DFT-HSE06 run on CrY3Mg2S8 (R-3m), arsenic atom occupying a sulfur lattice site (next to 1 Mg and 3 Y), 1 in every 16 substituted (remark: doubtful: the moment doesn't fit the electron count, so bands are partly filled on this k-mesh) finished: calculated largest energy gap near the Fermi level = 0.903 eV, calculated occupied-unoccupied gap = 0.000 eV, net spin magnetisation per cell = 6 Bohr magnetons, largest on-site spin moment = 3.072 Bohr magnetons
LC-ωPBE run on Ba2TiSnO6 (Pmm2), S substituting for O (site 1 of 5), 1 in 24 finished: calculated largest energy gap near the Fermi level = 8.152 eV, calculated occupied-unoccupied gap = 8.152 eV
B3PW91 run on Ga6PAs4Sb (Pm), neutral antimony-on-arsenic antisite (site 4 of 4), simulation box of 24 atoms finished: calculated largest energy gap near the Fermi level = 1.100 eV, calculated occupied-unoccupied gap = 1.100 eV
evGW0@r2SCAN run on CdZn2Te3 (C2221) finished: calculated largest energy gap near the Fermi level = 2.014 eV, calculated occupied-unoccupied gap = 2.014 eV
DD-r2SCANH run on Sn2MnBa3O9 (P-3m1), lead atom occupying a tin lattice site, 1 in every 4 substituted finished: calculated largest energy gap near the Fermi level = 2.097 eV, calculated occupied-unoccupied gap = 2.097 eV, net spin magnetisation per cell = 6 Bohr magnetons, largest on-site spin moment = 2.774 Bohr magnetons
DD-r2SCANH run on SiC (silicon carbide) (Amm2), neutral silicon-on-carbon antisite (next to 2 C), simulation box of 48 atoms finished: calculated largest energy gap near the Fermi level = 1.138 eV, calculated occupied-unoccupied gap = 1.138 eV; vs lab value: undoped SiC (6H, P63mc): band gap 3.0 eV (300 K)
GW (G0W0@HSE06) run on MgK2C2O6 (R-3m) finished: calculated largest energy gap near the Fermi level = 8.210 eV, calculated occupied-unoccupied gap = 8.210 eV
HSE06+D3(BJ) run on ScLiI4 (C2/m), tellurium atom occupying an iodine lattice site (next to 1 Li and 2 Sc), 1 in every 24 substituted (remark: doubtful) finished: calculated largest energy gap near the Fermi level = 1.266 eV
DFT (LDA) run on ordered Sc0.125Ga0.5Al0.375N (Cm), tin atom occupying a gallium lattice site (site 4 of 4), 1 in every 8 substituted finished: calculated largest energy gap near the Fermi level = 2.363 eV, calculated occupied-unoccupied gap = 0.000 eV
HISS run on ordered Mg0.2Cd0.8Te (R3m), selenium atom occupying a tellurium lattice site (site 5 of 5), 1 in every 20 substituted finished: calculated largest energy gap near the Fermi level = 2.017 eV, calculated occupied-unoccupied gap = 2.017 eV
TASK run on Cu2BaGeSe4 (P3_121) finished: calculated largest energy gap near the Fermi level = 1.224 eV, calculated occupied-unoccupied gap = 1.224 eV; vs lab value: optical gap 1.91 eV (at an unstated temperature)
r2SCAN+D3(BJ) run on Sn3SiO8 (Immm), neutral Sn vacancy (site 1 of 2), 36-atom cell finished: calculated largest energy gap near the Fermi level = 1.897 eV, calculated occupied-unoccupied gap = 0.000 eV
DD-RSH-CAM run on triclinic CaSi2O5, tin atom occupying a silicon lattice site (site 5 of 5), 1 in every 8 substituted finished: calculated largest energy gap near the Fermi level = 7.853 eV, calculated occupied-unoccupied gap = 7.853 eV
r2SCANh run on Al3GaIn3P7 (Cm), neutral indium vacancy defect (site 1 of 3), simulation box of 42 atoms (remark: doubtful: a hybrid seldom loses a moment, so this one has probably kept a false state from its start) finished: calculated largest energy gap near the Fermi level = 0.766 eV, calculated occupied-unoccupied gap = 0.000 eV, net spin magnetisation per cell = 0.000 Bohr magnetons, largest on-site spin moment = 0.469 Bohr magnetons
DFT-HSE06 run on wolframite-type nickel molybdate (P2/c), tellurium atom occupying a molybdenum lattice site, 1 in every 4 substituted (remark: not the ground state) finished: calculated largest energy gap near the Fermi level = 2.805 eV, calculated occupied-unoccupied gap = 2.805 eV, net spin magnetisation per cell = 8 Bohr magnetons, largest on-site spin moment = 1.741 Bohr magnetons; vs lab value: undoped NiMoO4 (P2/c): band gap 1.7 eV (polycrystal, 295 K, optical reflectance edge)
BEEF-vdW run on InBa3Se4Cl (I4/mcm), tin atom occupying an indium lattice site, 1 in every 4 substituted finished: calculated largest energy gap near the Fermi level = 1.297 eV, calculated occupied-unoccupied gap = 0.082 eV
evGW@r2SCAN run on In7Te10 (R32) finished: calculated largest energy gap near the Fermi level = 2.170 eV, calculated occupied-unoccupied gap = 2.170 eV
DFT-HSE06 run on NbTaO5 (P2/m) finished: calculated largest energy gap near the Fermi level = 3.219 eV, calculated occupied-unoccupied gap = 3.219 eV
DD-r2SCANH run on YNaP2S6 (P-1), neutral yttrium vacancy defect, simulation box of 40 atoms finished: calculated largest energy gap near the Fermi level = 1.962 eV, calculated occupied-unoccupied gap = 0.790 eV, net spin magnetisation per cell = 1 Bohr magnetons, largest on-site spin moment = 0.316 Bohr magnetons
GAM run on Cd5PbS2Se4 (Cm) finished: calculated largest energy gap near the Fermi level = 0.911 eV, calculated occupied-unoccupied gap = 0.911 eV
CAM-B3LYP run on monoclinic YAM finished: calculated largest energy gap near the Fermi level = 9.243 eV, calculated occupied-unoccupied gap = 9.243 eV
DFT-HSE06 run on BaGe2P2 (P4_2mc), calcium atom occupying a barium lattice site (14-fold site), 1 in every 8 substituted finished: calculated largest energy gap near the Fermi level = 1.185 eV, calculated occupied-unoccupied gap = 1.185 eV
r2SCAN+D3(BJ)-ATM run on rhombohedral lanthanum aluminate (R-3c), silver atom occupying an aluminum lattice site, 1 in every 8 substituted finished: calculated largest energy gap near the Fermi level = 2.942 eV, calculated occupied-unoccupied gap = 1.078 eV; vs lab value: undoped LaAlO3 (perovskite, R-3c): band gap 5.6 eV
DFT-HSE06 run on ordered Ba0.75Ca0.25Te (P2/c) finished: calculated largest energy gap near the Fermi level = 2.290 eV, calculated occupied-unoccupied gap = 2.290 eV